First-principles data

compound  symmetry  case  functional  atomic volume [Å3/atom]  observed
SrPt2Zn3  P6/mmm  -  LDA  17.3  -
orthorhombic O2Se  No. 40  -  r²SCAN  14.8  O2Se (P42/mbc): volume = 14.58 Å³/atom (139 K, diffraction)
orthorhombic IrSi  -  +0.5% isotropic strain within the (001) plane  TM  14.0  unstrained IrSi (Pnma): volume = 13.99 Å³/atom (diffraction)
tetragonal AgAlPo2  No. 122  -  HSE06+D3  32.1  -
Zr2Sn  I4/mcm  -  GGA-PBEsol  22.2  -
theta-Al2O3  -  at a pressure of 3 GPa  PET-OMAD-S (machine-learned potential)  9.3  Al2O3 (C2/m) at ambient pressure: volume = 9.37 Å³/atom (diffraction)
hexagonal Mo2NSn  No. 194  -  HSE  14.6  -
monoclinic Bi2Pd8Si  No. 12  -  r²SCAN  16.9  -
monoclinic PS5TlV  No. 12  -  r²SCAN  24.6  -
trigonal F6IrLa  No. 163  -  r²SCAN  15.8  -
tetragonal GaNScY2  No. 123  -  PET-MAD-S 1.6 (machine-learned potential)  19.9  -
triclinic O32Sn7TaW8  No. 1  -  r²SCAN  13.4  -